revPBE+D3 gives B2 ZnTm a lattice constant a of 3.460 Å. As measured, it has a = 3.515 Å (CsCl type, X-ray powder diffraction).

r2SCAN+D3(BJ) gives C2H2N6O4 in P21/c (at 4 GPa) a lattice constant a of 8.369 Å, a lattice constant b of 7.461 Å, a lattice constant c of 9.351 Å, a density of 2.218 g/cm³, a mean distance to the nearest neighbour of 1.219 Å and a shortest distance from C to its first shell of neighbours of 1.083 Å. Measurements on C2H2N6O4 (P21/c) find a = 9.213, b = 7.761, c = 10.18 Å (single crystal, 293 K, single-crystal X-ray diffraction, on the paper's own axes).

PBEsol predicts that Ni5Fe4 in No. 87 (pressure: 15 GPa) has a lattice constant a of 8.446 Å, a lattice constant c of 2.570 Å, a density of 9.363 g/cm³, a mean distance to the nearest neighbour of 2.372 Å, a shortest distance from Ni to its first shell of neighbours of 2.367 Å and a longest distance from Ni to its first shell of neighbours of 2.811 Å.

AM05 predicts that strontium iron arsenide in No. 139 has a lattice constant a of 3.921 Å and a lattice constant c of 11.287 Å. In experiments on it, a = 3.929, c = 12.317 Å (ThCr2Si2 type, single crystal, 250 K, single-crystal x-ray diffraction).

r2SCAN predicts that Rh2CuPb in Fm-3m has a lattice constant a of 6.260 Å, a density of 12.90 g/cm³ and a mean distance to the nearest neighbour of 2.711 Å.

r2SCAN gives the point defect Cd_Bi in BiCu4Mg in No. 216 (1 out of 4) a lattice constant a of 7.098 Å, a mean distance from the doped site to its 16 nearest neighbours of 2.913 Å and a change in volume per atom of -2.572 %.

r2SCAN gives Ni2IrLa in No. 160 a lattice constant a of 4.232 Å and a lattice constant c of 14.58 Å.

HSE06 predicts that TiAgLaO4 in No. 129 (pressure: 3 GPa) has a lattice constant a of 3.695 Å, a lattice constant c of 13.38 Å, a density of 6.519 g/cm³, a mean distance to the nearest neighbour of 2.058 Å, a shortest distance from La to its first shell of neighbours of 2.370 Å and a longest distance from La to its first shell of neighbours of 2.661 Å. In experiments on TiAgLaO4 (P4/nmm) at ambient pressure, a = 3.747, c = 13.275 Å (diffraction).